crystal & symmetry & case & experimental value & theory & remark & result \\
\hline
ZnHf$_{6}$N$_{4}$ (zinc hafnium nitride) & Cmcm & point defect $\mathrm{Vac_{N}}^{0}$ & - & r2SCAN & - & change of the net moment by a vacancy 0.00 μB \\
Ti$_{5}$Ge$_{3}$ (titanium germanide) & P6$_{3}$/mcm & - & volume 16.06 Å³/atom (diffraction) & r2SCAN & - & zero point swelling 0.44 % of volume; volume at 300 K 16.17 Å³/atom; density at 300 K 5.87 g/cm³; static bulk modulus 138 GPa; bulk modulus at 0 K 136 GPa; bulk modulus at 300 K 134 GPa \\
Ag-Au-In compound Ag$_{2}$Au$_{3}$In & Cmmm & - & - & r2SCAN & - & interband ε2 (0.5 eV) 88; interband ε2 (0.75 eV) 33; interband ε2 (1 eV) 19; interband ε2 (1.25 eV) 10; interband ε2 (1.5 eV) 7.0; interband ε2 (2 eV) 8.6 \\
Sr2CaWO6 & P21/c & - & - & r2SCAN+U, scaled to measurement & - & energy of Mn²⁺'s emission from r2SCAN+U 1.83 eV \\
CuBr (110)/InGaP$_{2}$ (100) [zincblende (110)] & - & - & - & HSE06 & not checked against measurements & valence offset (film less substrate) -0.09 eV; conduction offset (film less substrate) 0.29 eV \\
Bi6WO12 & R-3 & electrons & - & r2SCAN+SOC & - & highest power factor over relaxation time (with a coefficient of at least 100 microvolt per K, 300 K) 4.3 ×10¹⁰ W/(m K² s) \\
CaLaGaO$_{4}$ (calcium lanthanum gallium oxide) & Pnma & - & - & r2SCAN & - & energy above hull 0.0 meV/atom; cohesive energy 5.94 eV/atom; density 4.80 g/cm³ \\
alpha-quartz SiO2 & P3221 & Mg on Si's site next to Mg on Si's site & - & PBE0 & Mg_Si–Mg_Si can rearrange into a lower defect & transition level above valence band (0/-1) 3.42 eV; transition level above valence band (-1/-2) 4.59 eV \\
Ti$_{3}$NbSe$_{8}$ (titanium niobium selenide) & R-3m & - & - & r2SCAN+rVV10 & - & nearest neighbours (Ti–Se) 2.55 Å; nearest neighbours (Nb–Se) 2.59 Å \\
NaSr$_{4}$B$_{3}$N$_{6}$ & Im-3m & - & density 3.754 g/cm³ (cubic, calculated from X-ray cell) & r2SCAN & - & density 3.80 g/cm³; energy above competing phases -60 meV/atom; cohesive energy 5.22 eV/atom \\
Sr$_{2}$BeO$_{3}$ (strontium beryllium oxide) & Cmce & (010) surface & - & r2SCAN & - & surface energy 0.71 J/m2 \\
LuAuSi (lutetium gold silicide) & P-6m2 & hole carriers & - & r2SCAN+SOC & The undoped crystal's own electrons and holes change the coefficient by 10 μV/K or more up to 10²⁰ per cm³ at 300 K, up to 10²⁰ at 600 K and up to 10²¹ at 900 K, and the second set's often at heavier doping and lower temperature too. Those values, of which some even have their sign reversed, hang on the overlap, and on giving electrons and holes the same relaxation time. r2SCAN can close a real gap. HSE06 gives these bands no gap & highest power factor over relaxation time (300 K) 0.0014 ×10¹⁰ W/(m K² s); highest power factor over relaxation time (600 K) 0.25 ×10¹⁰ W/(m K² s); highest power factor over relaxation time (900 K) 1.2 ×10¹⁰ W/(m K² s) \\
Pt5Ga3 on GaN(000-1) & - & - & - & r2SCAN with HSE06 band edges & this method failed its lab check & electron barrier 1.14 eV; hole barrier 2.01 eV \\
OsAlP (osmium aluminum phosphide) & Aea2 & - & - & r2SCAN+rVV10 & - & density 9.62 g/cm³; energy above competing phases 166 meV/atom; cohesive energy 5.71 eV/atom \\
Zr$_{2}$IrPtSi$_{2}$ (zirconium iridium platinum silicide) & Pmn2$_{1}$ & point defect $\mathrm{Pt_{Si}}^{0}$ (next to 3 Ir, 1 Pt and 5 Zr), 24-atom cell, from the pure elements & - & HSE06 & doubtful: it includes the strain energy of another functional's geometry & formation energy 1.73 eV \\
Hf$_{4}$CTe$_{5}$ & C2/m & - & - & r2SCAN & - & computed band gap with spin-orbit coupling 0.00 eV \\
SrIrSb$_{2}$ (strontium iridium antimonide) & Cmcm & - & - & r2SCAN+rVV10 & - & states at the Fermi level 0.40 per eV per atom \\
Ca-Pd-Ga compound Ca$_{3}$Pd$_{8}$Ga & R3m & - & - & r2SCAN & - & states at the Fermi level 0.40 per eV per atom \\
Nb-Mo-Co compound Nb$_{3}$MoCo$_{3}$ & P6mm & - & - & HSE06 & - & computed band gap 0.00 eV \\
LiMnO$_{4}$ (lithium manganese oxide) & Cmcm & at 300 K & - & r2SCAN & - & cubic forces at classical thermal displacements percent of harmonic 14; four phonon percent of heat carrying phonons scattering 24; tunnelling percent of conductivity 16 \\
InGaZnO$_{4}$ (indium gallium zinc oxide) & P2/m & $\mathrm{Vac_{In}}$-$\mathrm{Mg_{Zn}}$, an ordered alloy & - & r2SCAN & the host may rearrange around Mg_Zn–v_In(0); Mg_Zn–v_In can rearrange into a lower defect; the host may rearrange around v_In(0) & binding energy (positive if they attract) (Mg_Zn(0) + v_In(0) → Mg_Zn–v_In(0)) -0.25 eV \\
La$_{4}$Ga$_{2}$N (lanthanum gallium nitride) & I4/mmm & - & - & r2SCAN & - & electrons per atom (filled shells, Ga 4p) 2.2; band centre from the Fermi level (filled shells, Ga 4p) -1.02 eV; electrons per atom (filled shells, N 2p) 3.9; band centre from the Fermi level (filled shells, N 2p) -3.00 eV \\
CaSn$_{2}$Te$_{3}$ (calcium tin telluride) & P-3m1 & - & - & PBEsol & - & lowest optical phonon at the zone centre (negative if imaginary) 55.28 cm⁻¹; mean lattice thermal conductivity at 300 K 2.142 W/(m K); lattice thermal conductivity across the c axis at 300 K 2.125 W/(m K); lattice thermal conductivity along the c axis at 300 K 2.177 W/(m K); mean lattice thermal conductivity at 300 K with a single isotope of each element 2.168 W/(m K) \\
Sc-Mg-Au-Ga compound ScMgAu$_{2}$Ga$_{2}$ & P-3m1 & - & - & r2SCAN & - & states at the Fermi level 0.36 per eV per atom \\
Ni-Rh-Ga compound Ni$_{3}$Rh$_{3}$Ga & R-3 & - & - & r2SCAN & - & volume 12.5 Å³/atom \\
Be2GeSiAs4 & I-4 & - & - & r2SCAN & signs depend on the cell's orientation & piezoelectric strain coefficient (d14) -2.2 pC/N; piezoelectric strain coefficient (d15) -0.1 pC/N; piezoelectric strain coefficient (d31) -0.2 pC/N; piezoelectric strain coefficient (d36) -2.0 pC/N \\
C$_{6}$H$_{4}$Cl$_{2}$MnN$_{2}$ & P2$_{1}$/c & - & - & r2SCAN+rVV10 & - & mean on site force constant (Mn) 97 N/m; mean on site force constant (C) 816 N/m; mean on site force constant (N) 633 N/m; mean on site force constant (H) 232 N/m; mean on site force constant (Cl) 64 N/m \\
TaVW4 & P4/mmm & - & - & r2SCAN & - & interband ε2 (3 eV) 20; interband ε2 (5 eV) 22 \\
YCuW2O8 & P-1 & holes & - & r2SCAN+SOC & The undoped crystal's own electrons and holes change the coefficient by 10 μV/K or more up to 10¹⁸ per cm³ at 900 K, and the second set's often at heavier doping and lower temperature too. Those values hang on the gap, and on giving electrons and holes the same relaxation time. r2SCAN usually makes a gap too narrow. HSE06 gives these bands a gap of 2.35 eV & Seebeck coefficient at 600 K (doping 1e+18 per cm³) 752 μV/K; Seebeck coefficient at 600 K (doping 1e+19 per cm³) 554 μV/K; Seebeck coefficient at 600 K (doping 1e+20 per cm³) 357 μV/K; Seebeck coefficient at 600 K (doping 1e+21 per cm³) 166 μV/K \\
Zr$_{2}$Mo$_{3}$Si$_{4}$ (zirconium molybdenum silicide) & P2$_{1}$/c & - & - & r2SCAN & - & electrons per atom (filled shells, Zr 4d) 3.2; band centre from the Fermi level (filled shells, Zr 4d) -2.95 eV; electrons per atom (filled shells, Mo 4d) 5.5; band centre from the Fermi level (filled shells, Mo 4d) -2.96 eV; electrons per atom (filled shells, Si 3p) 2.8; band centre from the Fermi level (filled shells, Si 3p) -4.12 eV \\
Cs$_{3}$NbBr$_{7}$ (cesium niobium bromide) & Cm & - & - & r2SCAN+rVV10 & - & effective density of valence states at 300 K 6.5e+20 per cm³; distance to the next valence band of its spin 1.36 eV; distance to the valence top of the other spin 1.45 eV \\
Y3Ni2Al9 & Immm & - & - & r2SCAN & - & states at the Fermi level per eV per atom of its element (Y 4d) 0.70; states at the Fermi level per eV per atom of its element (Ni 3d) 0.35; states at the Fermi level per eV per atom of its element (Al 3p) 0.20 \\